DFT results

Task: estimate the DFT-PBEsol result for AlC2NbTi2 (P63/mmc).
Answer: computed energy band gap 0.00 eV

Q: What does DFT (r2SCAN) give for TiPtCu2 (P21/m)?
A: The shear elastic modulus is 62.2 GPa, the Young modulus is 167 GPa, the Poisson's ratio is 0.34, the D_calc is 11.3 g/cm³, the bulk modulus (K) is 174 GPa and the universal anisotropy is 0.40.

Task: estimate the DFT (r2SCAN) result for IrSiZr4 (P4/mcc).
Answer: plasma energy 2.55 eV, RMS Fermi velocity 2.14 ×10⁵ m/s, resistivity–mean free path product (ρλ) 17.9 ×10⁻¹⁶ Ω m², minimum unscreened plasma frequency 2.37 eV, plasma frequency along the direction where it is highest 2.87 eV and ρ0λ along the best axis 14.6 ×10⁻¹⁶ Ω m²

Task: estimate the DFT (r2SCAN) result for the (21-30) surface of LaIrSn (P-62m).
Answer: γ_surf 1.18 J/m^2

Q: What does DFT (r2SCAN) give for Bi2Rh2Sr (P21/m)?
A: The Sr 4d projected DOS at the Fermi level (states/eV per Sr atom) is 0.34, the Rh 4d projected DOS at the Fermi level (states/eV per Rh atom) is 0.71, the Bi 6s projected DOS at the Fermi level (states/eV per Bi atom) is 0.049 and the Bi 6p projected DOS at the Fermi level (states/eV per Bi atom) is 0.43.

Task: estimate the r2SCAN+rVV10 result for CdC4N2H4Cl2 (C2/m).
Answer: energy of exfoliation 20.4 meV/Å², E_exf per atom 44 meV/atom, single-layer ionisation potential 6.55 eV and depth of the monolayer conduction band minimum below the vacuum level 4.15 eV

Q: What does HSE06 with spin–orbit coupling give for n-type carriers in Ba2S6ScTa (P21/c)?
A: The peak relaxation-time-normalized power factor at 300 K is 25 ×10¹⁰ W/(m K² s), the peak relaxation-time-normalized power factor at 600 K is 52 ×10¹⁰ W/(m K² s) and the peak relaxation-time-normalized power factor at 900 K is 75 ×10¹⁰ W/(m K² s).

Q: What does PET-MAD-S 1.6 (machine-learned potential) give for NbRu3TaW (P4mm)?
A: The second-order elastic constant C44 is 30.66 GPa, the Hill-averaged Poisson ratio is 0.403, the aggregate compressional wave velocity VP is 4.470 km s⁻¹, the speed of sound (shear waves, polycrystal) is 1.800 km s⁻¹ and the Debye temperature from elastic wave velocities is 243.5 K.

Q: What does hybrid DFT (HSE06) give for In3GaAs4 (P-4m2) (on the lattice of In3GaSb4)?
A: The computed energy band gap is 0.00 eV.
Measurements on unstrained In3GaAs4 (alloy, F-43m) find a band gap of 0.57 eV (13 K, photoluminescence).

Q: What does DFT-PBEsol give for F6Li2Ti (P-31m) ([0001]–[1-100] shear strain: +3.38%)?
A: The lowest q = 0 optical phonon frequency ν_opt (minus sign if imaginary) is 166.3 cm^-1, the average high-frequency dielectric constant is 2.579 and the mean long-wavelength refractive index is 1.606.

Task: estimate the rev-vdW-DF2 result for AsCu3 (Pm-3m).
Answer: lowest q = 0 optical phonon frequency ν_opt (minus sign if imaginary) -115.9 cm^-1

Task: estimate the DFT (r2SCAN) result for KS5SiTa (P-1).
Answer: ΔE(VB1–VB2) 0.03 eV